r2SCAN+D4 predicts that Bi2CdO4 [C2/m] has a magnetization M of 0.00 μB/atom.
r2SCAN meta-GGA gives FeZr₅Sb₃ [P6₃/mcm] a magnetization M of 0.00 μB/atom.
r2SCAN meta-GGA predicts that CoAg6Cu5 [Immm] has a magnetization M of 0.16 μB/atom.
r2SCAN meta-GGA gives Ru₂AlO₆ [P321] (remark: the magnetic order is undecided) a magnetization M of 0.00 μB/atom.
DFT (PBEsol) predicts that PbFe₂Ba₃O₉ [P-3m1] (remark: not the ground state) has a magnetization M of 0.49 μB/atom.
HSE06 hybrid DFT gives VLa₂ZnO₆ [R-3] a magnetization M of 0.10 μB/atom.
r2SCAN+rVV10 gives NaGeSbO5 [C2/c] a magnetization M of 0.00 μB/atom.
r2SCAN meta-GGA gives Pu3Pb [P4mm] a magnetization M of 0.00 μB/atom.
DFT (PBEsol) predicts that a (100) film of Rb2NaMnF6 (about 12 Å thick, with Cl for the outermost F) has a magnetization M of 0.40 μB/atom.
DFT (PBEsol) predicts that cubic quadruple perovskite Mn₇LaO₁₂ (P = 8 GPa) has a magnetization M of 1.27 μB/atom. When Mn7LaO12 (C2/m) is measured, the net moment is 0.2 μB/atom (a remanent moment, at a low temperature, by magnetisation measurements, on a polycrystal).
r2SCAN meta-GGA gives TaSr₂P₂ [P4₂/mnm] a magnetization M of 0.00 μB/atom.
r2SCAN meta-GGA gives Be₂Ti₃C₄ [R-3m] a magnetization M of 0.00 μB/atom.